According to r²SCAN+rVV10, AcH2(110) [Fm-3m] on Zn2SnO4(010) [Imma] [spinel (110)] has a smallest cross-interface atomic separation of 2.17 Å and an interface dipole of -3.07 eV.
According to r²SCAN+rVV10, La6Sb3P2Se (space group C2/m) has a phosphorus electric field gradient (Vzz) of -0.41 ×10²¹ V/m², a quadrupole asymmetry parameter for phosphorus of 0.05, a selenium electric field gradient (Vzz) of -1.91 ×10²¹ V/m² and a quadrupole asymmetry parameter for selenium of 0.21.
According to DFT-r2SCAN, Li2BaCu2P2 (space group R-3m) has a quadrupole asymmetry parameter for copper of 0.00, an absolute value of eQV_zz/h at the copper nucleus of 51.1 MHz, a maximum copper nuclear quadrupole resonance (NQR) frequency of 25.6 MHz, a phosphorus electric field gradient (Vzz) of -2.00 ×10²¹ V/m² and a quadrupole asymmetry parameter for phosphorus of 0.00.
Experimentally, TiCo2Al (Fm-3m) has a formation enthalpy of -220 kJ/mol (powder, 298 K, high-temperature direct synthesis calorimetry). At the RPA@PBEsol level, Heusler TiCo2Al (remark: doubtful: it includes the strain energy of another functional's geometry) shows a ΔHf of -0.55 eV/atom.
According to r²SCAN+rVV10, Ba2PdSb2 (space group C2/m) has an elastic constant C46 of 1.7 GPa.
At the r²SCAN+rVV10 shifted to the HSE06 gap level, Ca4AsCl5 (space group C2/m) shows a n at 589 nm along the indicatrix axis 31° from the crystallographic c axis of 1.97, a 589 nm refractive index along an indicatrix axis inclined at 13° to a of 1.99 and a refractive index along the b axis at 589 nm of 2.08.
According to DFT-r2SCAN, Hf3CoIrCuAl3 (space group P-6) has a Hf 5d partial density of states at the Fermi level per eV per Hf atom of 0.23, a Co 3d partial density of states at the Fermi level per eV per Co atom of 0.23, an Ir 5d partial density of states at the Fermi level per eV per Ir atom of 0.42, a Cu 3d partial density of states at the Fermi level per eV per Cu atom of 0.040 and an Al 3p partial density of states at the Fermi level per eV per Al atom of 0.10.
According to DFT-r2SCAN, a (0001)-oriented surface of Hf3ZrIn3 (space group P63/m) (7.5 Å thick film) has a DOS within ~0.2 eV of EF of 1.071 states/eV per atom.
According to DFT-r2SCAN, NaTlTe2 (space group R-3m) has a volume of 31.7 Å³/atom.
At the DFT-r2SCAN level, CuCo2S4 (space group Fd-3m) shows a ħω_p of 2.6 eV, a square root of the mean-square Fermi velocity of 0.24 ×10⁶ m/s, a Fermi-level density of states g(EF) summed over spin of 0.63 per eV per atom, an electron-phonon coupling parameter λep of 0.53, a transport electron-phonon coupling constant of 0.55 and a phonon energy ħω where cumulative λtr(ω) reaches λtr/2 of 25 meV.
At the DFT-r2SCAN level, Ca6AgIn2 (space group P42/mnm) shows a CIELAB lightness L* of 86, a CIELAB a* (+ red, − green) of 1, a CIELAB b* of 2 and a CIE 1976 a,b chroma of 2.
At the rVV10 level, HfSe2I2 (space group C2/m) shows a lowest zone-center optical phonon frequency (negative if imaginary) of 43.89 1/cm.
According to DFT-r2SCAN, NiGeSe (space group Pca21) has a mean atoms-in-molecules (AIM) charge on Ni of 0.06 e, a mean atoms-in-molecules (AIM) charge on Ge of 0.43 e and a mean atoms-in-molecules (AIM) charge on Se of -0.49 e.
At the DFT-HSE06 level, Fr2BaCl4 (space group I4/mmm) shows a density of 3.758 g/cm^3, an avg. NN distance rNN of 3.116 Å, an a of 5.979 Å, a cell parameter along the c axis of 17.93 Å and a mean Ba-site bond distance (CN = 6) of 2.996 Å.
At the DFT-HSE06 level, Ti3TeO8 (space group P1) shows a calculated band gap Eg of 4.74 eV.
Measurements on Ga2Te3 (defect zincblende, F-43m) find a band gap of 1.35 eV. At the GW (G0W0@r²SCAN) level, Ga2Te3 (space group Cc) shows a calculated band gap Eg of 1.59 eV.
According to DFT-r2SCAN, Ce2Rh (space group R-3m) (remark: without LO-TO splitting) has a top zone-centre optical mode of 137 1/cm.
At the r²SCAN+SOC level, Zr2Pd2AlBi (space group I-42d) (remark: The undoped crystal's own electrons and holes change the coefficient by 10 μV/K or more up to 10¹⁹ per cm³ at 600 K and up to 10²⁰ at 900 K, and the second set's often at heavier doping and lower temperature too. Those values, of which some even have their sign reversed, hang on the gap, and on giving electrons and holes the same relaxation time. HSE06 gives these bands a gap of 0.68 eV) shows an intrinsic S at room temperature of -428 μV/K, an intrinsic S at 600 K of -252 μV/K and an intrinsic S at 900 K of -207 μV/K.
According to PET-OMat-S (machine-learned potential), LaGa2 (space group P6/mmm) (uniaxially strained by +2% along [1-100]) has a lowest zone-center optical phonon frequency (negative if imaginary) of 43.16 1/cm.
According to DFT-HSE06, Ba(VO)2(HSeO3)2(SeO3)2 (space group P21/c) has a calculated band gap Eg of 3.72 eV.
According to DFT-PBEsol, Ti3MoIr2 (space group Cmmm) has a lowest zone-center optical phonon frequency (negative if imaginary) of 112.2 1/cm.
According to DFT-r2SCAN, LaMg2NbN4 (space group Pmn21) has a hull distance of 10 meV atom⁻¹, an E_coh per atom of 5.42 eV/atom and a density of 4.65 g/cm^3.
According to DFT-r2SCAN, Be5NiO4 (space group P-4m2) has a ΔHf of -2.23 eV/atom.
At the DFT-r2SCAN level, PdCrO4 (space group C2/c) shows a chromium electric field gradient (Vzz) of 0.31 ×10²¹ V/m², a quadrupole asymmetry parameter for chromium of 0.97, an absolute value of eQV_zz/h at the chromium nucleus of 1.14 MHz and a maximum chromium nuclear quadrupole resonance (NQR) frequency of 0.651 MHz.
According to r²SCAN+U, CrHfTaO6 (space group P42nm) has a me* of 1.50 m₀.
At the DFT-r2SCAN level, ZrTaNb4Sn2 (space group P-4m2) shows a magnetic moment of 0.00 μB/atom.
At the r²SCAN+rVV10 and r²SCAN level, WSe2 (space group P63mc) shows an elastic constant C11 of 201 GPa, an elastic constant C12 of 44.0 GPa, an elastic constant C13 of 13.5 GPa, an elastic constant C33 of 40.7 GPa and an elastic constant C44 of 9.7 GPa.
According to DFT-r2SCAN, Sc2Cd3Sn3 (space group P63/mcm) has a density of 6.67 g/cm^3, an E_coh per atom of 2.87 eV/atom and a density of states at the Fermi level of 0.40 per eV per atom.
According to DFT-r2SCAN, Cr/Ge(001) has an interface energy per unit area of 1.38 J m-2.
According to DFT-r2SCAN, orthorhombic perovskite LuCoO3 has a shear modulus G of 114 GPa and a Young modulus of 294 GPa.
According to r²SCAN+rVV10, the random-alloy phase of Sc2Te1.5S1.5 (space group Fddd) has a ΔE_mix of 54.4 meV atom⁻¹, a regular-solution interaction parameter of 0.363 eV per shared site, a density of 4.33 g/cm^3 and an excess volume relative to Vegard's law of 0.5 %.
At the DFT-r2SCAN level, MgZrO3 (space group R-3) shows a ΔHf of -3.36 eV/atom.